{"compound": "MoOTa", "space_group": "P21, monoclinic", "method": "DFT-r2SCAN", "ΔEf [eV per atom]": -1.44}
{"compound": "KCa2Nb3O10 (potassium calcium niobate)", "space_group": "P21/m, monoclinic", "method": "DFT-r2SCAN", "ΔEf [eV per atom]": -3.06}
{"compound": "Sc0.25Zr0.75Al3", "space_group": "Pm-3m, cubic", "system": "statistically disordered mixed crystal", "method": "DFT-r2SCAN", "ΔEf [eV per atom]": -0.50}
{"compound": "AsSrZn", "space_group": "C2/m, monoclinic", "method": "WC", "remark": "doubtful: it includes the strain energy of another functional's geometry", "ΔEf [eV per atom]": -0.76}
{"compound": "S5Sc2Ti", "space_group": "C2/m, monoclinic", "method": "rev-vdW-DF2", "ΔEf [eV per atom]": -1.75}
{"compound": "Ba16I48SrV7", "space_group": "P-1, triclinic", "method": "r²SCAN+U+rVV10", "ΔEf [eV per atom]": -1.69}
{"compound": "GeO6Pa2", "space_group": "P-1, triclinic", "method": "r²SCAN+rVV10", "ΔEf [eV per atom]": -3.25}
{"compound": "Al5Ga2P4Sb3", "space_group": "R3m, rhombohedral", "method": "r²SCAN+D3(BJ)", "remark": "doubtful: it includes the strain energy of another functional's geometry", "ΔEf [eV per atom]": -0.39}
{"compound": "Hf4NiSb", "space_group": "P4/mcc, tetragonal", "method": "DFT-PBEsol", "ΔEf [eV per atom]": -0.37}
{"compound": "Al3BCo6Y2", "space_group": "P-6m2, hexagonal", "method": "DFT-PBEsol", "ΔEf [eV per atom]": -0.38}
{"compound": "CN7Nb2Ti6", "space_group": "R-3m, rhombohedral", "method": "DFT-r2SCAN", "ΔEf [eV per atom]": -1.67}
{"compound": "Hf2P2SeTe", "space_group": "Imm2, orthorhombic", "method": "DFT (LDA)", "remark": "doubtful: it includes the strain energy of another functional's geometry", "ΔEf [eV per atom]": -1.02}
{"compound": "α-HgNa", "method": "PET-OMAD-S (machine-learned potential)", "ΔEf [eV per atom]": -0.25, "lab value": "formation enthalpy -47.3 kJ/mol (powder, 291 K, calorimetry)"}
{"compound": "VZnPt7", "space_group": "Imm2", "method": "DFT-HSE06", "ΔEf [eV per atom]": -0.43}
{"compound": "In3Ni3Pd2", "space_group": "P-62m, hexagonal", "method": "MACE-MPA-0 (machine-learned potential)", "ΔEf [eV per atom]": -0.14}
{"compound": "C3H7NO2S (cysteine)", "space_group": "P212121, orthorhombic", "method": "r²SCAN+D3(BJ)", "ΔEf [eV per atom]": -0.49, "lab value": "formation enthalpy -534 kJ/mol, or -0.395 eV per atom"}